First-principles data

2H-SnS2 (P-3m1), -1% biaxial strain in the (0001) plane by PBE+D3(BJ) => unit cell dimension a 3.636 Å, c-axis lattice parameter 5.844 Å, mass per unit volume 4.537 g cm⁻³, mean nearest-neighbour distance 2.576 Å, shortest center-to-vertex distance in the S coordination polyhedron 2.576 Å, distance from S to its farthest first-shell neighbor 2.576 Å [experiment: unstrained SnS2 (CdI2 type, P-3m1): a = 3.646, c = 5.88 Å; unstrained SnS2 (berndtite, P-3m1): density = 4.5 g/cm³ (synthetic)]
LiAlSi (F-43m, cubic), at p = 2.5 GPa by r2SCAN => unit cell dimension a 5.841 Å, mass per unit volume 2.066 g cm⁻³, mean nearest-neighbour distance 2.529 Å, shortest center-to-vertex distance in the Si coordination polyhedron 2.529 Å, distance from Si to its farthest first-shell neighbor 2.529 Å, relative volume variation -3.445 % [experiment: LiAlSi (MgAgAs type, F-43m) at ambient pressure: a = 5.922 Å]
C54-TiSi2 by PBEsol => unit cell dimension a 4.758 Å, unit cell dimension b 8.177 Å, c-axis lattice parameter 8.505 Å, mass per unit volume 4.177 g cm⁻³, mean nearest-neighbour distance 2.523 Å, shortest center-to-vertex distance in the Si coordination polyhedron 2.517 Å [experiment: a = 4.8, b = 8.27, c = 8.55 Å (quoted from Rosenkranz and Frommeyer, on the paper's own axes), density = 4.07 g/cm³]
LiI (Fm-3m, cubic), at p = 2 GPa by r2SCAN => unit cell dimension a 5.847 Å, mass per unit volume 4.448 g cm⁻³, mean nearest-neighbour distance 2.923 Å, shortest center-to-vertex distance in the Li coordination polyhedron 2.923 Å, distance from Li to its farthest first-shell neighbor 2.923 Å, relative volume variation -7.241 % [experiment: LiI (Fm-3m) at ambient pressure: density = 4.06 g/cm³ (activated scintillator); LiI (rock salt, Fm-3m) at ambient pressure: a = 6 Å (X-ray diffraction)]
cubic K3Bi, at p = 1 GPa by r2SCAN => unit cell dimension a 8.423 Å, mass per unit volume 3.627 g cm⁻³, mean nearest-neighbour distance 3.647 Å, shortest center-to-vertex distance in the K coordination polyhedron 3.647 Å, distance from K to its farthest first-shell neighbor 3.647 Å, relative volume variation -6.267 % [experiment: K3Bi (HT, BiF3 type, Fm-3m) at ambient pressure: a = 8.805 Å (phase stable above 673 K); K3Bi (hexagonal, P63/mmc) at ambient pressure: density = 2.98 g/cm³ (calculated (X-ray) density)]
gamma-MoC (P-6m2, hexagonal), at p = 5 GPa by PBEsol => unit cell dimension a 2.879 Å, c-axis lattice parameter 2.797 Å, mass per unit volume 8.925 g cm⁻³, mean nearest-neighbour distance 2.173 Å, shortest center-to-vertex distance in the Mo coordination polyhedron 2.173 Å, distance from Mo to its farthest first-shell neighbor 2.173 Å [experiment: MoC (γ, Bh, P-6m2) at ambient pressure: a = 2.91, c = 2.82 Å; MoC (γ, hexagonal, P-6m2) at ambient pressure: density = 8.7 g/cm³]
Ta3NiSi4 (Pm, monoclinic), arsenic dopant on a silicon site (next to 2 Ni, 3 Si and 4 Ta), 12.5% As substitution by PBEsol => unit cell dimension a 4.918 Å, unit cell dimension b 3.775 Å, c-axis lattice parameter 6.408 Å, doped-site bond distance d_avg, averaged over the 9 nearest neighbours 2.590 Å, per-atom volume change ΔV/V0 1.477 %
c-Si, substitutional aluminum atom, 6.25% Al substitution by r2SCAN => unit cell dimension a 5.471 Å, doped-site bond distance d_avg, averaged over the 4 nearest neighbours 2.413 Å, per-atom volume change ΔV/V0 1.722 %